Simulation summary

Experimentally, CeC2 (I4/mmm) has a work function of 2.49 eV.
Q: What does r²SCAN give for the (110) surface of tetragonal CeC2 (space group I4/mmm) (13.1 Å film)?
A: The work function is 2.5 eV.

Q: What does r²SCAN give for Hf2TiZn5 (space group I4/mmm)?
A: The interband ε2 (0.5 eV) is 58, the interband ε2 (0.75 eV) is 45, the interband ε2 (1 eV) is 34, the interband ε2 (1.25 eV) is 28, the interband ε2 (1.5 eV) is 24 and the interband ε2 (2 eV) is 22.

Task: estimate the r²SCAN result for ScNi2IrB (space group P4/mmm).
Answer: field gradient Vzz (Sc) 3.15 ×10²¹ V/m², field gradient's asymmetry (Sc) 0.00, quadrupole coupling size (Sc) 16.8 MHz, highest NQR line (Sc) 3.59 MHz, field gradient Vzz (Ni) -2.12 ×10²¹ V/m² and field gradient's asymmetry (Ni) 0.29

Task: estimate the r²SCAN result for Ti2Pd6Cu (space group Fmmm).
Answer: states at the Fermi level per eV per atom of its element (Ti 3d) 1.14, states at the Fermi level per eV per atom of its element (Pd 4d) 0.21 and states at the Fermi level per eV per atom of its element (Cu 3d) 0.11

Task: estimate the PET-OMat-S (machine-learned potential) result for L12 Pt3Ag (+1.6% uniaxial strain along [001]).
Answer: energy relative to the unstrained cell 1.248 meV/atom and uniaxial stress, positive in tension 1.614 GPa

When TlS (I4/mcm) is measured, the volume is 25.76 Å³/atom (diffraction).
Task: estimate the MACE-MPA-0 (machine-learned potential) result for tetragonal TlS (space group I4/mcm).
Answer: volume 28 Å³ per atom

Task: estimate the HSE result for interstitial H (H_i) in Cu2MgSiTe4 (space group I-42m).
Answer: transition level above valence band (+1/-1) 0.50 eV and transition level below conduction band (+1/-1) 1.06 eV

Task: estimate the HSE result for Hg-site La (La_Hg) in HgCd2SeS2 (space group Cmc21).
Answer: transition level above valence band (+1/0) 1.38 eV and transition level below conduction band (+1/0) 0.01 eV